Computed values

Within DFT (PBEsol), ZnAlNSe [R3m] is found to have a heat of formation of -0.60 eV per atom. Within r2SCAN+rVV10 and r2SCAN, AgZnGaTe3 [Cm] is found to have a position of the strongest infrared absorption band of 178 cm⁻¹, an integrated IR intensity (strongest peak) of 138 km/mol, a summed IR intensity ΣI_IR of 767 km/mol and a maximum polar-mode LO frequency ωLO of 232 cm⁻¹. Li incorporated on the Ca sublattice (LiCa) in SrCaNF [R3m] (at the allowed chemical potentials that minimize its formation energy) was studied in r2SCAN with HSE06 band edges (remark: further charges may be stable), where its E_f(q = 0, EF = E_VBM) equals 1.69 eV and its E_f(q = -1, EF = E_VBM) equals 2.47 eV. Within r2SCAN+rVV10, La3SnO [Pm-3m] is found to have a La–O nearest-neighbor distance of 2.52 Å and a La–Sn nearest-neighbor distance of 3.56 Å. Within r2SCAN meta-GGA, B2 YbIn is found to have an ytterbium phonon band centre of 74 cm⁻¹ and an indium phonon band centre of 88 cm⁻¹. La6ZnSn2 [P-62m] was studied in r2SCAN meta-GGA, where its product of resistivity and electron mean free path along the least favourable axis equals 43.1 ×10⁻¹⁶ Ω m² and its transport spin polarization equals 23 %. Within MACE-MPA-0+D3(BJ) (machine-learned potential), SbSBr [C2/m] is found to have a lowest zone-center optical phonon frequency (negative if imaginary) of 46.14 cm⁻¹. Within r2SCAN with HSE06 band edges, Al incorporated on the Mg sublattice (AlMg) in Mg2TaN3 [C2/m] (Wyckoff position 2d (0, 0.5, 0.5)) is found to have a (+/0) donor level above the valence band of 2.13 eV and a (+/0) donor level below the conduction band of 0.00 eV. Sr2Ca2Mg2AsP3 [Cm] (+1.5% shear strain between [001] and [010]) was studied in DFT (PBEsol), where its E(ε) − E(0) equals 0.685 meV per atom and its shear stress equals 0.597 GPa. Within r2SCAN meta-GGA, Rh4Sn3Sb [Pm] is found to have an elastic stiffness constant C11 of 245 GPa, an elastic stiffness constant C12 of 140 GPa, an elastic stiffness constant C13 of 114 GPa, an elastic stiffness constant C22 of 153 GPa, an elastic stiffness constant C23 of 111 GPa and an elastic stiffness constant C33 of 151 GPa. BaTiO3/LaGaO3 on SrTiO3(001) was studied in a dielectric-dependent hybrid+SOC, where its VBO (BaTiO3 relative to LaGaO3) equals 0.325 eV, its calculated band gap of BaTiO3 equals 3.203 eV and its calculated band gap of LaGaO3 equals 5.777 eV. LaAg2Si2 [I4/mmm] was studied in r2SCAN meta-GGA, where its superconducting transition temperature for μ* = 0.10 equals 0.00 K and its superconducting transition temperature for μ* = 0.16 equals 0.00 K. Within r2SCAN meta-GGA, Mg6Cu16Si7-type Zr6Ni16Ge7 is found to have a zirconium phonon band centre of 163 cm⁻¹, a nickel phonon band centre of 190 cm⁻¹ and a germanium phonon band centre of 198 cm⁻¹. Within r2SCAN+U, Ti3O4 [Pmmm] is found to have a density of 4.57 g/cc. RuOsTe4 [P21212] was studied in r2SCAN+rVV10, where its G equals 82 GPa and its tensile modulus equals 202 GPa. EuIr4B4 [P42/n] was studied in r2SCAN meta-GGA, where its elastic stiffness constant C11 equals 312 GPa, its elastic stiffness constant C12 equals 168 GPa, its elastic stiffness constant C13 equals 203 GPa, its elastic stiffness constant C33 equals 384 GPa, its elastic stiffness constant C44 equals 88.1 GPa and its elastic stiffness constant C66 equals 99.9 GPa. Na2SiTeO6 [R3] was studied in DFT (PBEsol) (remark: doubtful), where its hole conductivity effective mass (directional harmonic mean) equals 5.378 m_0. monoclinic NiP2 (compare: structure) was studied in DFT-LDA, where its V0 (LDA) equals 13.90 Å3/atom and its energy of formation ΔEf (DFT-LDA) equals -0.456 eV per atom. As measured, NiP2 (C2/c) has a volume of 14.50 Å³/atom (diffraction) and a formation enthalpy of -40 kcal/mol (298 K). YCoGe [P4/nmm] was studied in optPBE-vdW, where its D(E) averaged from about 0.4 eV below to about 0.4 eV above EF equals 0.951 states/eV per atom. Within DFT (PBEsol), Al5AsSb4 [R3m] (+1% uniaxial strain along [1-100]) is found to have a lowest zone-center optical phonon frequency (negative if imaginary) of 37.20 cm⁻¹. MgCd2Te3 [Cc] (calculated at 300 K) was studied in r2SCAN+rVV10, where its lattice contribution to the thermal conductivity along a within one grain of size 100 nm equals 1.6 W/(m K), its intragrain lattice thermal conductivity along b for a grain size of 100 nm equals 1.5 W/(m K) and its κL ∥ c (within one 100 nm grain) equals 1.6 W/(m K). Sc2RuPt [P4/mmm] was studied in r2SCAN meta-GGA, where its unscreened plasma frequency equals 4.72 eV, its root-mean-square Fermi velocity equals 7.73 ×10⁵ m/s, its ρ0 × λ equals 17.6 ×10⁻¹⁶ Ω m², its minimum plasma frequency equals 4.14 eV, its max. plasma freq. equals 5.71 eV and its ρλ product along the best axis equals 12.5 ×10⁻¹⁶ Ω m². Within a photodiode's simulation (drift-diffusion from r2SCAN and HSE06, with an input set by hand), Ba7SrBi4Al4O24 [P-43m] (wavelength: 580, thickness: 500, diameter: 5, bias: 0, gap: HSE06, bands: semilocal, shift: -0.04) (remark: with an input set by hand) is found to have a PD bandwidth of 24.39 GHz, a photodiode quantum efficiency (QE) at 580 nm of 97 %, an efficiency-bandwidth product of 23.68 GHz and a saturation photocurrent density of 2007.2 A/cm². Within r2SCAN meta-GGA, V3Ta/HfO2 (remark: a learned potential made the glass) is found to have a vacuum work function of the separated metal slab of 3.905 eV and an unrelaxed W_sep of 3.721 J/m². Within r2SCAN meta-GGA, Fe4Co6AlGa [C2/m] is found to have a net magnetization of 1.67 μB/atom. Within r2SCAN meta-GGA, HfSeI [Pmmn] is found to have a reflectance contrast between polarisations at 633 nm of 9 points. Na2LiGaAs2 [Cmce] was studied in r2SCAN meta-GGA, where its E above hull equals 0.0 meV per atom, its cohesive energy Ec equals 2.74 eV per atom and its density equals 3.67 g/cc. Hole carriers in Ca4MgSe5 [R-3m] was studied in HSE06+SOC, where its Seebeck coefficient at 900 K and a carrier concentration of 1e+18 cm⁻³ equals 625 uV/K, its Seebeck coefficient at 900 K and a carrier concentration of 1e+19 cm⁻³ equals 428 uV/K, its Seebeck coefficient at 900 K and a carrier concentration of 1e+20 cm⁻³ equals 237 uV/K and its Seebeck coefficient at 900 K and a carrier concentration of 1e+21 cm⁻³ equals 98 uV/K. Within r2SCAN meta-GGA, monoclinic La2Ti2O7 (remark: signs depend on the cell's orientation) is found to have a piezoelectric strain coefficient d14 of -4.4 pC/N, a piezoelectric strain coefficient d16 of -8.3 pC/N, a piezoelectric strain coefficient d21 of 2.8 pC/N, a piezoelectric strain coefficient d22 of -21.7 pC/N, a piezoelectric strain coefficient d23 of 6.7 pC/N and a piezoelectric strain coefficient d25 of -0.9 pC/N. Within DFT (PBEsol), Ag2SbOF5 [Imm2] (remark: doubtful: two programs disagree under PBEsol) is found to have a lowest zone-center optical phonon frequency (negative if imaginary) of -31.57 cm⁻¹. Within r2SCAN meta-GGA, orthorhombic BeSiN2 [Pna21] is found to have an electron Fröhlich coupling constant of 0.840, an Eb (electron polaron) of 109 meV, an e⁻ polaron eff. mass of 0.57 m_0, an αh of 1.70, a polaron binding energy Ep (holes) of 223 meV and a hole polaron effective mass of 2.9 m_0. Within r2SCAN+SOC, electron transport in TiGeO4 [I-4m2] is found to have a Seebeck coefficient at 900 K and a carrier concentration of 1e+18 cm⁻³ of -712 uV/K, a Seebeck coefficient at 900 K and a carrier concentration of 1e+19 cm⁻³ of -514 uV/K, a Seebeck coefficient at 900 K and a carrier concentration of 1e+20 cm⁻³ of -315 uV/K and a Seebeck coefficient at 900 K and a carrier concentration of 1e+21 cm⁻³ of -124 uV/K.